Calculated properties

Crystal & Space group & System & Functional & Result & observed \\
\hline
AuPd$_2$ & Immm & - & PET-OMAD-S (machine-learned potential) & lowest optical phonon at the zone centre (negative if imaginary) 108.3 cm⁻¹; mean linear thermal expansion coefficient at 300 K 10.71 10⁻⁶/K; mean Grüneisen parameter at 300 K 2.202; heat capacity at constant pressure at 300 K 73.65 J/(mol K); entropy at 298.15 K 114.66 J/(mol K) & - \\
IrRh & R$\bar{3}$m & - & DFT-r2SCAN & lowest optical phonon at the zone centre (negative if imaginary) 128.9 cm⁻¹; mean linear thermal expansion coefficient at 300 K 7.213 10⁻⁶/K; thermal expansion coefficient across the c axis at 300 K 6.697 10⁻⁶/K; thermal expansion coefficient along the c axis at 300 K 8.244 10⁻⁶/K; mean Grüneisen parameter at 300 K 2.479; heat capacity at constant pressure at 300 K 49.76 J/(mol K) & - \\
alpha-B & R$\bar{3}$m & under 10 GPa pressure & DFT-PBEsol & lowest optical phonon at the zone centre (negative if imaginary) 488.2 cm⁻¹; mean linear thermal expansion coefficient at 300 K 2.720 10⁻⁶/K; thermal expansion coefficient across the c axis at 300 K 2.894 10⁻⁶/K; thermal expansion coefficient along the c axis at 300 K 2.371 10⁻⁶/K; mean Grüneisen parameter at 300 K 0.831; heat capacity at constant pressure at 300 K 10.38 J/(mol K) & B (phase not stated) at ambient pressure: linear thermal expansion coefficient = 5 10⁻⁶/K (296 K, boron fibre, density 2.4 g/cm3); B (β, R-3m) at ambient pressure: linear thermal expansion coefficient = 5 10⁻⁶/K (273 to 373 K), heat capacity = 11 J/(mol K) (298 K); B (β, rhombohedral, R-3m) at ambient pressure: Grüneisen parameter = 1 (high-temperature value, thermal expansion) \\
CaMg$_5$Bi$_4$ & P$\bar{3}$m1 & - & PET-OMAD-S (machine-learned potential) & lowest optical phonon at the zone centre (negative if imaginary) 35.29 cm⁻¹; mean linear thermal expansion coefficient at 300 K 21.17 10⁻⁶/K; mean Grüneisen parameter at 300 K 1.741; heat capacity at constant pressure at 300 K 247.1 J/(mol K); entropy at 298.15 K 422.0 J/(mol K) & - \\
MgTiRhTl & F$\bar{4}$3m & - & DFT-r2SCAN & lowest optical phonon at the zone centre (negative if imaginary) 142.4 cm⁻¹; mean linear thermal expansion coefficient at 300 K 14.84 10⁻⁶/K; mean Grüneisen parameter at 300 K 2.505; heat capacity at constant pressure at 300 K 96.32 J/(mol K); entropy at 298.15 K 142.12 J/(mol K) & - \\
Ba$_2$PCl & R$\bar{3}$m & - & DFT-PBEsol & lowest optical phonon at the zone centre (negative if imaginary) 74.76 cm⁻¹; mean linear thermal expansion coefficient at 300 K 19.83 10⁻⁶/K; mean Grüneisen parameter at 300 K 1.520; heat capacity at constant pressure at 300 K 99.36 J/(mol K); entropy at 298.15 K 171.12 J/(mol K) & - \\
Ba$_2$ZrSnO$_6$ & Fm$\bar{3}$m & - & PET-OMAD-S (machine-learned potential) & lowest optical phonon at the zone centre (negative if imaginary) 40.66 cm⁻¹; mean linear thermal expansion coefficient at 300 K 8.302 10⁻⁶/K; mean Grüneisen parameter at 300 K 1.562; heat capacity at constant pressure at 300 K 210.6 J/(mol K); entropy at 298.15 K 251.4 J/(mol K) & - \\
TiTaNb$_2$ & Fm$\bar{3}$m & - & DFT-PBEsol & lowest optical phonon at the zone centre (negative if imaginary) 127.3 cm⁻¹; mean linear thermal expansion coefficient at 300 K 8.204 10⁻⁶/K; mean Grüneisen parameter at 300 K 1.716; heat capacity at constant pressure at 300 K 101.96 J/(mol K); entropy at 298.15 K 155.60 J/(mol K) & - \\
anti-K2NiF4-type Ca$_4$P$_2$O & - & - & DFT-PBEsol & lowest optical phonon at the zone centre (negative if imaginary) 102.5 cm⁻¹; mean linear thermal expansion coefficient at 300 K 15.55 10⁻⁶/K; thermal expansion coefficient across the c axis at 300 K 10.93 10⁻⁶/K; thermal expansion coefficient along the c axis at 300 K 24.78 10⁻⁶/K; mean Grüneisen parameter at 300 K 1.749; heat capacity at constant pressure at 300 K 161.77 J/(mol K) & - \\
ZrSi$_2$O$_6$ & P$\bar{3}$1m & - & DFT-r2SCAN & lowest optical phonon at the zone centre (negative if imaginary) 208.9 cm⁻¹; mean linear thermal expansion coefficient at 300 K 3.638 10⁻⁶/K; thermal expansion coefficient across the c axis at 300 K 3.583 10⁻⁶/K; thermal expansion coefficient along the c axis at 300 K 3.748 10⁻⁶/K; mean Grüneisen parameter at 300 K 1.054; heat capacity at constant pressure at 300 K 141.57 J/(mol K) & - \\
HfSnO$_4$ & P2$_1$/c & - & DFT-r2SCAN & lowest optical phonon at the zone centre (negative if imaginary) 94.80 cm⁻¹; mean linear thermal expansion coefficient at 300 K 2.783 10⁻⁶/K; mean Grüneisen parameter at 300 K 0.717; heat capacity at constant pressure at 300 K 113.22 J/(mol K); entropy at 298.15 K 112.62 J/(mol K) & - \\
HfSn$_2$GeO$_8$ & Cmmm & - & DFT-PBEsol & lowest optical phonon at the zone centre (negative if imaginary) 89.17 cm⁻¹; mean electronic relative permittivity 4.600; mean linear thermal expansion coefficient at 300 K 3.338 10⁻⁶/K; mean Grüneisen parameter at 300 K 0.753; heat capacity at constant pressure at 300 K 225.5 J/(mol K); entropy at 298.15 K 218.3 J/(mol K) & - \\
Cu$_3$PSe$_4$ & P$\bar{4}$3m & - & DFT-PBEsol & lowest optical phonon at the zone centre (negative if imaginary) 60.61 cm⁻¹; mean linear thermal expansion coefficient at 300 K 9.222 10⁻⁶/K; mean Grüneisen parameter at 300 K 1.041; heat capacity at constant pressure at 300 K 191.60 J/(mol K); entropy at 298.15 K 294.48 J/(mol K) & - \\
LaWN$_3$ & P2$_1$/m & - & DFT-PBEsol & lowest optical phonon at the zone centre (negative if imaginary) 59.78 cm⁻¹; mean linear thermal expansion coefficient at 300 K 10.16 10⁻⁶/K; mean Grüneisen parameter at 300 K 1.358; heat capacity at constant pressure at 300 K 95.10 J/(mol K); entropy at 298.15 K 113.15 J/(mol K) & - \\
BaSnO3 & Cmcm & - & PET-OMAD-S (machine-learned potential) & lowest optical phonon at the zone centre (negative if imaginary) 74.00 cm⁻¹; mean linear thermal expansion coefficient at 300 K 9.548 10⁻⁶/K; mean Grüneisen parameter at 300 K 1.472; heat capacity at constant pressure at 300 K 105.60 J/(mol K); entropy at 298.15 K 118.45 J/(mol K) & BaSnO3 (cubic, Pm-3m): linear thermal expansion coefficient = 9.3 10⁻⁶/K (ceramic, 273 to 593 K) \\
rutile SnO$_2$ & P4$_2$/mnm & - & DFT-PBEsol & lowest optical phonon at the zone centre (negative if imaginary) 102.9 cm⁻¹; mean linear thermal expansion coefficient at 300 K 3.451 10⁻⁶/K; thermal expansion coefficient across the c axis at 300 K 3.162 10⁻⁶/K; thermal expansion coefficient along the c axis at 300 K 4.029 10⁻⁶/K; mean Grüneisen parameter at 300 K 0.754; heat capacity at constant pressure at 300 K 56.61 J/(mol K) & linear thermal expansion coefficient = 3.53 10⁻⁶/K, linear thermal expansion coefficient = 4 10⁻⁶/K (rutile, in the basal plane), linear thermal expansion coefficient = 3.7 10⁻⁶/K (along c, 295 K), Grüneisen parameter = 0.892 (rutile, 298 K, thermodynamic, from measured expansion, bulk modulus and heat capacity), heat capacity = 52.6 J/(mol K) (tetragonal, 298 K) \\
WMo2Si6 & C222 & - & PET-OMAD-S (machine-learned potential) & lowest optical phonon at the zone centre (negative if imaginary) 160.2 cm⁻¹; mean linear thermal expansion coefficient at 300 K 7.594 10⁻⁶/K; mean Grüneisen parameter at 300 K 1.757; heat capacity at constant pressure at 300 K 194.58 J/(mol K); entropy at 298.15 K 192.15 J/(mol K) & - \\
scheelite-type KTcO$_4$ & - & - & PET-OMAD-S (machine-learned potential) & lowest optical phonon at the zone centre (negative if imaginary) 61.24 cm⁻¹; mean linear thermal expansion coefficient at 300 K 43.08 10⁻⁶/K; mean Grüneisen parameter at 300 K 1.514; heat capacity at constant pressure at 300 K 122.46 J/(mol K); entropy at 298.15 K 165.90 J/(mol K) & heat capacity = 123.3 J/(mol K) (298 K), standard entropy = 164.78 J/(mol K) (298 K) \\
LiCu$_2$Si & Fm$\bar{3}$m & under 10 GPa pressure & PET-OMAD-S (machine-learned potential) & lowest optical phonon at the zone centre (negative if imaginary) 162.1 cm⁻¹; mean linear thermal expansion coefficient at 300 K 13.92 10⁻⁶/K; mean Grüneisen parameter at 300 K 1.932; heat capacity at constant pressure at 300 K 86.36 J/(mol K); entropy at 298.15 K 97.92 J/(mol K) & - \\
Sc$_2$O$_2$Se & P$\bar{3}$m1 & - & DFT-PBEsol & lowest optical phonon at the zone centre (negative if imaginary) 149.5 cm⁻¹; mean linear thermal expansion coefficient at 300 K 9.489 10⁻⁶/K; thermal expansion coefficient across the c axis at 300 K 9.292 10⁻⁶/K; thermal expansion coefficient along the c axis at 300 K 9.883 10⁻⁶/K; mean Grüneisen parameter at 300 K 1.606; heat capacity at constant pressure at 300 K 104.50 J/(mol K) & - \\
Pb$_3$S$_2$Se & P$\bar{3}$m1 & - & DFT-PBEsol & lowest optical phonon at the zone centre (negative if imaginary) 46.62 cm⁻¹; mean linear thermal expansion coefficient at 300 K 18.70 10⁻⁶/K; thermal expansion coefficient across the c axis at 300 K 18.83 10⁻⁶/K; thermal expansion coefficient along the c axis at 300 K 18.44 10⁻⁶/K; mean Grüneisen parameter at 300 K 2.152; heat capacity at constant pressure at 300 K 151.08 J/(mol K) & - \\
Ti$_3$Ga & Pm$\bar{3}$n & - & DFT-PBEsol & lowest optical phonon at the zone centre (negative if imaginary) 141.5 cm⁻¹; mean linear thermal expansion coefficient at 300 K 9.857 10⁻⁶/K; mean Grüneisen parameter at 300 K 1.467; heat capacity at constant pressure at 300 K 97.56 J/(mol K); entropy at 298.15 K 120.28 J/(mol K) & - \\
ordered Ga$_{0.5}$Al$_{0.5}$P & P2$_1$/m & - & DFT-PBEsol & lowest optical phonon at the zone centre (negative if imaginary) 65.68 cm⁻¹; mean linear thermal expansion coefficient at 300 K 4.638 10⁻⁶/K; mean Grüneisen parameter at 300 K 0.629; heat capacity at constant pressure at 300 K 42.74 J/(mol K); entropy at 298.15 K 48.18 J/(mol K) & - \\
MgAg2Sn & P4/mmm & - & DFT-PBEsol & lowest optical phonon at the zone centre (negative if imaginary) 76.46 cm⁻¹; mean linear thermal expansion coefficient at 300 K 22.32 10⁻⁶/K; mean Grüneisen parameter at 300 K 2.508; heat capacity at constant pressure at 300 K 102.40 J/(mol K); entropy at 298.15 K 173.32 J/(mol K) & - \\
ordered Sc$_{0.25}$In$_{0.5}$Al$_{0.25}$N & I$\bar{4}$ & - & DFT-r2SCAN & lowest optical phonon at the zone centre (negative if imaginary) 142.5 cm⁻¹; mean linear thermal expansion coefficient at 300 K 3.333 10⁻⁶/K; mean Grüneisen parameter at 300 K 0.722; heat capacity at constant pressure at 300 K 36.46 J/(mol K); entropy at 298.15 K 35.20 J/(mol K) & - \\
GaNbO$_4$ & C2/m & - & DFT-PBEsol & lowest optical phonon at the zone centre (negative if imaginary) 106.8 cm⁻¹; mean linear thermal expansion coefficient at 300 K 3.529 10⁻⁶/K; mean Grüneisen parameter at 300 K 0.766; heat capacity at constant pressure at 300 K 112.74 J/(mol K); entropy at 298.15 K 109.62 J/(mol K) & - \\
Ta$_3$Mn & P4/mmm & - & PET-OMAD-S (machine-learned potential) & lowest optical phonon at the zone centre (negative if imaginary) 120.2 cm⁻¹; mean linear thermal expansion coefficient at 300 K 6.950 10⁻⁶/K; mean Grüneisen parameter at 300 K 1.681; heat capacity at constant pressure at 300 K 96.28 J/(mol K); entropy at 298.15 K 142.64 J/(mol K) & - \\
Ca2PI & R-3m & - & DFT-PBEsol & lowest optical phonon at the zone centre (negative if imaginary) 70.61 cm⁻¹; mean linear thermal expansion coefficient at 300 K 18.26 10⁻⁶/K; thermal expansion coefficient across the c axis at 300 K 15.75 10⁻⁶/K; thermal expansion coefficient along the c axis at 300 K 23.27 10⁻⁶/K; mean Grüneisen parameter at 300 K 1.460; heat capacity at constant pressure at 300 K 96.48 J/(mol K) & - \\
ScNi$_2$P$_2$ & P$\bar{3}$m1 & - & DFT-PBEsol & lowest optical phonon at the zone centre (negative if imaginary) 145.9 cm⁻¹; mean linear thermal expansion coefficient at 300 K 10.10 10⁻⁶/K; mean Grüneisen parameter at 300 K 1.647; heat capacity at constant pressure at 300 K 113.50 J/(mol K); entropy at 298.15 K 126.00 J/(mol K) & - \\
orthorhombic PbF$_2$ & - & - & DFT-PBEsol & lowest optical phonon at the zone centre (negative if imaginary) 22.79 cm⁻¹; mean linear thermal expansion coefficient at 300 K 20.60 10⁻⁶/K; mean Grüneisen parameter at 300 K 1.277; heat capacity at constant pressure at 300 K 72.15 J/(mol K); entropy at 298.15 K 111.03 J/(mol K) & heat capacity = 72.26 J/(mol K) (alpha, 298.15 K), standard entropy = 110.5 J/(mol K) (orthorhombic); PbF2 (cubic, Fm-3m): linear thermal expansion coefficient = 29 10⁻⁶/K (single crystal); PbF2 (fluorite, Fm-3m): Grüneisen parameter = 0.8 (low-temperature limit) \\
Ti2MoIr & Fm-3m & - & DFT-r2SCAN & lowest optical phonon at the zone centre (negative if imaginary) 176.5 cm⁻¹; mean linear thermal expansion coefficient at 300 K 6.619 10⁻⁶/K; mean Grüneisen parameter at 300 K 1.708; heat capacity at constant pressure at 300 K 94.76 J/(mol K); entropy at 298.15 K 115.08 J/(mol K) & - \\
ZrRu$_2$Ge & P4/mmm & - & PET-OMAD-S (machine-learned potential) & lowest optical phonon at the zone centre (negative if imaginary) 118.2 cm⁻¹; mean linear thermal expansion coefficient at 300 K 8.194 10⁻⁶/K; thermal expansion coefficient across the c axis at 300 K 5.923 10⁻⁶/K; thermal expansion coefficient along the c axis at 300 K 12.74 10⁻⁶/K; mean Grüneisen parameter at 300 K 1.977; heat capacity at constant pressure at 300 K 94.88 J/(mol K) & - \\